[DFT (r2SCAN)] orthorhombic strontium scandium chromium oxide (SrScCrO4) in Pnma: average volume per atom = 11.7 A^3/atom
[DFT-PBEsol] orthorhombic ordered Sn0.4Si0.1Ge0.5 in Imm2, (010) biaxial strain, ε = -2%: average volume per atom = 26.4 A^3/atom
[PET-OMAD-S (machine-learned potential)] orthorhombic W-Pt-Pd compound W2PtPd3 in Pmm2: average volume per atom = 14.7 A^3/atom
[DFT (r2SCAN)] Cd2SnGeN4 in Pmn21: average volume per atom = 14.3 A^3/atom
[DFT (r2SCAN)] monoclinic gold hafnium oxide (Au2Hf2O5) in P2_1/c: average volume per atom = 12.8 A^3/atom
[DFT (r2SCAN)] monoclinic yttrium molybdenum tungsten sulfide (Y5MoWS12) in C2: average volume per atom = 22.8 A^3/atom
[DFT (LDA)] monoclinic osmium sulfide (Os2S5) in C2/m: average volume per atom = 19.0 A^3/atom
[rev-vdW-DF2] trigonal indium zirconium chloride (In2ZrCl6) in P-3m1: average volume per atom = 27.4 A^3/atom
[mBEEF] hexagonal Y2CS in P6_3/mmc: average volume per atom = 19.3 A^3/atom
[DFT-PBEsol] monoclinic K2Cd2STeSe in Cm, (001) biaxial strain, ε = -0.75%: average volume per atom = 30.6 A^3/atom
[DFT-PBEsol] tetragonal ytterbium bismuth oxide (Yb4Bi2O) in I4/mmm: average volume per atom = 24.2 A^3/atom
[r2SCAN+rVV10] monoclinic lanthanum yttrium nitride (LaY5N6) in C2/m: average volume per atom = 15.2 A^3/atom
[r2SCAN+rVV10] C16H16N2O2 in P-1: average volume per atom = 8.8 A^3/atom [expt.: volume = 9.55 Å³/atom (293 K, diffraction)]
[hybrid DFT (HSE06)] AuBiO2 in C2/m: average volume per atom = 18.5 A^3/atom
[OFR2] orthorhombic KTlCdSnSe4 in I222: average volume per atom = 27.5 A^3/atom
[DFT-PBEsol] chalcopyrite LiInSe2 in I-42d: average volume per atom = 25.8 A^3/atom
[r2SCAN+D3(BJ)] gamma-SeO2 in Pmc21: average volume per atom = 14.0 A^3/atom [expt.: SeO2 (P42/mbc): volume = 14.75 Å³/atom (286 K, diffraction)]
[DFT (r2SCAN)] PtCuGa in C2/m: average volume per atom = 14.0 A^3/atom
[HISS] cubic Li-Ni-Al compound LiNiAl2 in Fm-3m: average volume per atom = 12.3 A^3/atom
[DFT (r2SCAN)] tetragonal AgIn2SbTe2 in I-4m2: average volume per atom = 34.5 A^3/atom
[DFT (r2SCAN)] Ag2NbSbO6 in R-3: average volume per atom = 12.0 A^3/atom
[r2SCAN+rVV10] monoclinic K8Sr4Hg4BiSb3As4 in Pm: average volume per atom = 30.8 A^3/atom
[r2SCAN+rVV10] triclinic C13H16N2O3Pd in P-1: average volume per atom = 9.0 A^3/atom
[DFT-PBEsol] rhombohedral Hf2BTe in R-3m: average volume per atom = 18.4 A^3/atom